Simulation summary

Q: What does r2SCAN give for In2IrLa3Mg3 (P-62m, #189)?
A: The incompressibility is 50 GPa.

Task: estimate the r2SCAN result for B3Ca4LaO10 (Cm, #8).
Answer: incompressibility 103 GPa

Task: estimate the SevenNet-0 (machine-learned potential) result for Hf2V2CN3 (P4/mmm).
Answer: incompressibility 314 GPa

Task: estimate the GFN1-xTB (tight binding) result for C4V3Zr (Pm-3m, #221).
Answer: incompressibility 234 GPa

Task: estimate the HSE06 result for Al2V (I4/mmm, #139) (remark: not the ground state).
Answer: incompressibility 121 GPa

Task: estimate the r2SCAN result for CoCr2V8 (C2/m, #12).
Answer: incompressibility 217 GPa

Task: estimate the revPBE result for cubic EuO3Ti.
Answer: incompressibility 166 GPa
When it is measured, the bulk modulus is 180.9 GPa (cubic perovskite, powder, 300 K, high-pressure x-ray diffraction).

Task: estimate the r2SCAN result for O32RuSc8V7 (C2, #5).
Answer: incompressibility 162 GPa

Q: What does SevenNet-0+D3(BJ) (machine-learned potential) give for Cd4Hg2S3Se2Te (C2, #5)?
A: The incompressibility is 50 GPa.

Q: What does r2SCAN give for Fe2CoNiP8 (P1)?
A: The incompressibility is 168 GPa.

Task: estimate the r2SCAN result for AgAl3Ba2Zn4 (P-4m2, #115).
Answer: incompressibility 52 GPa

Task: estimate the PBE result for stibnite S3Sb2 (Pnma, #62).
Answer: incompressibility 16 GPa
Experiment gives it a bulk modulus of 26.9 GPa (pressure-volume equation of state).

Task: estimate the r2SCAN result for Ag2GaIn (R3m, #160).
Answer: incompressibility 74 GPa

Task: estimate the MACE-MPA-0 (machine-learned potential) result for Ge2Hf2SiTi3Zr (Amm2, #38).
Answer: incompressibility 150 GPa

Task: estimate the r2SCAN result for SrGd2O4 (Pnma).
Answer: incompressibility 107 GPa

Task: estimate the r2SCAN result for Ba4Hf3O12Ti (Amm2, #38).
Answer: incompressibility 158 GPa